Calculated properties

| Compound | Space group | Case | observed | Theory | Remark | Result |
|---|---|---|---|---|---|---|
| Y2Se3 | Fddd | - | - | HSE06 with spin–orbit coupling | - | undoped conductivity over relaxation time (a, 900 K) 5e-05 ×10¹⁸ per Ω m s; undoped conductivity over relaxation time (b, 900 K) 5.4e-05 ×10¹⁸ per Ω m s; undoped conductivity over relaxation time (c, 900 K) 4.6e-05 ×10¹⁸ per Ω m s |
| non-crystalline lanthanum-hafnium-oxygen (18.2 at.% La, 18.2 at.% Hf and 63.6 at.% O) | - | Pb substitutional on Hf, mean value for the sites sampled | - | HSE06 | this method failed its lab check; a learned potential made the glass; the carrier often lies away from the defect | transition level above valence band (+1/0) 0.74 eV; transition level below conduction band (+1/0) 4.59 eV |
| MgNa₂SiS₄ | I4̄2m, #121 | constrained to the Na₂MgGeS₄ lattice | - | HSE06 | - | mean electron effective mass 0.28 electron masses |
| RbNpS₂ (rubidium neptunium sulfide) | R3̄m, #166 | - | - | r2SCAN+rVV10 | - | magnetisation 0.41 T |
| Cs₂CeSc₂S₆ (cesium cerium scandium sulfide) | C2/m, #12 | - | - | r2SCAN+rVV10 | - | electrons per atom (filled shells, S 3p) 4.8; band centre from the valence band top (filled shells, S 3p) -1.42 eV |
| V12Sn3As | Pmmm | - | - | r2SCAN | - | mean Bader charge (V) 0.43 e; mean Bader charge (Sn) -1.24 e; mean Bader charge (As) -1.45 e |
| manganese aluminum oxide spinel | - | - | C44 = 124.9 GPa (single crystal, Brillouin scattering) | RPBE | - | elastic constant C33 237 GPa; elastic constant C44 93.7 GPa; elastic constant C66 93.7 GPa |
| NbTi₂Ge₂Si₄ | C222, #21 | - | - | MACE-MPA-0 (machine-learned potential) | - | shear modulus (Hill average) 116.1 GPa; Young's modulus (Hill average) 284.9 GPa; Poisson's ratio (Hill average) 0.227; longitudinal speed of sound in a polycrystal 7.684 km/s; transverse speed of sound in a polycrystal 4.565 km/s; elastic Debye temperature 613.2 K |